## CuZnHgBSe<sub>4</sub> (I-4), +0.5% uniaxial strain along [100]
LC-ωPBE results
calculated smallest direct gap: 5.797 eV

## C10H6S2 (P-1), at 2 GPa
M05-2X results
calculated smallest direct gap: 5.468 eV

## ordered In<sub>1.5</sub>Ga<sub>0.5</sub>S<sub>2</sub>Te (Cm)
DFT-HSE06 results
calculated smallest direct gap: 0.499 eV

## magnesium oxide (MgO<sub>2</sub>) (Pa-3), -1% biaxial strain in the (001) plane
AM05 results
calculated smallest direct gap: 3.914 eV
experiment: MgO2 (Pa-3): optical gap 4.41 eV (nanostructure, UV-Vis absorption)

## ordered FrAuSe<sub>0.75</sub>S<sub>0.25</sub> (Imm2), at 1.5 GPa
r2SCAN+SOC results
calculated smallest direct gap: 2.114 eV

## monoclinic Y<sub>2</sub>O<sub>3</sub> (C2/m)
PBE0 results
calculated smallest direct gap: 6.577 eV
experiment: Y2O3 (Ia-3): band gap 5.6 eV (approximate)

## ordered Hf<sub>0.125</sub>Ti<sub>0.875</sub>O<sub>2</sub> (P1), -1% uniaxial strain along [001]
evGW0@r2SCAN results
calculated smallest direct gap: 4.188 eV

## C<sub>2</sub>P<sub>2</sub>Te<sub>3</sub> (Pnma)
r2SCAN0 results
calculated smallest direct gap: 1.274 eV

## ZrTiFe2Ir2Ga2 (P-4m2)
HSE12 results
calculated smallest direct gap: 1.798 eV

## intermetallic Rb<sub>2</sub>K<sub>2</sub>CdBi<sub>2</sub> (R-3m)
DFT-HSE06 results
calculated smallest direct gap: 0.946 eV

## AlBNP (P3m1), at 20 GPa
M06-2X results
calculated smallest direct gap: 4.953 eV

## wurtzite AlP (P6<sub>3</sub>mc), at 6 GPa
AM05 results
calculated smallest direct gap: 2.544 eV
experiment: AlP (F-43m) at ambient pressure: smallest direct gap 3.6 eV (298 K, at zone centre)

## rubidium magnesium antimonide (RbMg<sub>4</sub>Sb<sub>3</sub>) (P4/mmm), at 2 GPa
BLYP results
calculated smallest direct gap: 1.085 eV

## C<sub>12</sub>H<sub>12</sub>S<sub>4</sub> (P2<sub>1</sub>/c), at 2 GPa
r2SCANh results
calculated smallest direct gap: 2.003 eV

## Sr<sub>2</sub>Ca<sub>2</sub>AsBiO (I4mm)
DD-r2SCANH results
calculated smallest direct gap: 1.793 eV

## C<sub>16</sub>H<sub>4</sub>Cl<sub>4</sub>N<sub>4</sub> (P-1), at 1.5 GPa
HISS results
calculated smallest direct gap: 2.461 eV

## Ga<sub>3</sub>B<sub>2</sub>As<sub>4</sub>Sb (Cm)
HISS results
calculated smallest direct gap: 1.011 eV

## MoPt<sub>2</sub>Se<sub>5</sub>Te (Cm), -0.75% uniaxial strain along [010]
DFT-HSE06 results
calculated smallest direct gap: 0.507 eV

## calcium zinc phosphide (CaZn<sub>2</sub>P<sub>2</sub>) (P-3m1)
DFT-r2SCAN results
calculated smallest direct gap: 1.431 eV

## Mg2Cd2Se2TeS (P1)
r2SCAN+D3(BJ) results
calculated smallest direct gap: 2.076 eV

## K2MgCl2I2 (I4/mmm), at 0.5 GPa
optB88-vdW results
calculated smallest direct gap: 3.623 eV

## C<sub>6</sub>H<sub>3</sub>Cl<sub>3</sub> (C2/c), -0.8% biaxial strain in the (001) plane
DSH results
calculated smallest direct gap: 6.683 eV

## Rb<sub>2</sub>TiCl<sub>4</sub>Br<sub>2</sub> (I4/mmm), +2.4% biaxial strain in the (001) plane
DFT-HSE06 results
calculated smallest direct gap: 3.104 eV

## lead cadmium selenide (Pb<sub>3</sub>CdSe<sub>4</sub>) (C2/m), -0.75% biaxial strain in the (010) plane
DFT-HSE06 results
calculated smallest direct gap: 1.358 eV